DFT results

formula  space group  system  theory  remark  result  expt.
titanium molybdenum carbide TiMoC  No. 109  -  r²SCAN  without LO-TO splitting  maximum zone-center phonon frequency (no LO-TO splitting) 697 cm-1  -
Ti4GeSiN2  No. 187  -  r²SCAN  -  electrical resistivity of a square nanowire 8 nm wide at 300 K (r2SCAN) 20.4 micro-ohm cm  -
WP  P-6m2  -  GGA-PBEsol  -  elastic modulus C13 188.8 GPa; elastic modulus C33 545.1 GPa; elastic modulus C44 190.1 GPa; ν_VRH 0.257; longitudinal sound speed in the polycrystalline material 6.068 km s⁻¹; polycrystalline shear wave velocity 3.470 km s⁻¹  -
yttrium indium nitride YIn2N3  No. 164  -  revPBE  -  atomic volume 14.0 A^3/atom  -
strontium titanium nitride SrTiN2  No. 129  -  HSE  -  calculated minimum vertical gap between the valence and conduction bands 1.96 eV  band gap = 1.63 eV (polycrystal, optical absorption edge)
rubidium gold tin oxide Rb3AuSn2O3  No. 164  start: HSE06  derived from G0W0 from HSE06  -  band gap increase from HSE06 to G0W0 1.02 eV  -
PbNb2O6  P-31m  -  GGA-PBEsol  -  atomic volume 14.3 A^3/atom  PbNb2O6 (R3m): volume = 13.62 Å³/atom (diffraction)
diamond (carbon)  -  +1.6% uniaxial strain along [001]  GGA-PBEsol  -  wavenumber of the lowest-lying optical phonon at the Brillouin zone centre (negative if imaginary) 1282 cm-1; mean phonon thermal conductivity κ_ph at a temperature of 300 K 2205 W m⁻¹ K⁻¹; phonon thermal conductivity perpendicular to the c-axis at 300 K 2204 W m⁻¹ K⁻¹; phonon thermal conductivity along the c-axis at 300 K 2207 W m⁻¹ K⁻¹; orientation-averaged phonon thermal conductivity at 300 K for isotopically pure material 3058 W m⁻¹ K⁻¹  unstrained C (Fd-3m): thermal conductivity = 2400 W/(m K) (single crystal, 295 K); unstrained C (diamond, Fd-3m): thermal conductivity = 2000 W/(m K) (293 K), thermal conductivity = 2000 W/(m K) (type I)
LaInGeO  No. 129  -  r²SCAN  -  calculated E_g 0.00 eV  -
sodium copper zinc sulfide NaCuZnS2  No. 10  -  r²SCAN  -  atomic volume 17.8 A^3/atom  -
Zr4CN3  No. 166  -  GGA-PBEsol  -  ΔH_f -1.70 eV per atom  -
Pt2Al3 intermetallic  No. 164  +1% uniaxial strain along [0001]  MEAM (force field)  -  energy relative to the unstrained structure 1.201 meV per atom; uniaxial normal stress (compression negative) 2.322 GPa  -
InGaSeTe  No. 160  isolated sheet, 2 layers  PBE+D3(BJ)  -  energy of cleavage 0.34 J/m²  -
Ag5PS4Cl2  Amm2  -  r²SCAN  -  calculated density 4.94 g/cm^3; signed distance to the hull of all other phases (positive above) -10 meV per atom; energy of cohesion 3.08 eV per atom  -
β-H2CdO2  -  -2.4% biaxial strain in the (0001) plane, other dimensions held  PBE+D3(BJ)  -  electron band mass 0.32 mₑ  -
IrTe2  P-3m1  -  PBE+D3(BJ)  -  calculated density 10.45 g/cm^3; ⟨d_NN⟩ 2.657 Å; length of lattice vector a 3.938 Å; lattice constant c 5.292 Å; shortest Ir–X distance (X any atom) 2.657 Å  density = 10.3 g/cm³ (X-ray density), a = 3.93, c = 5.393 Å (CdI2 type)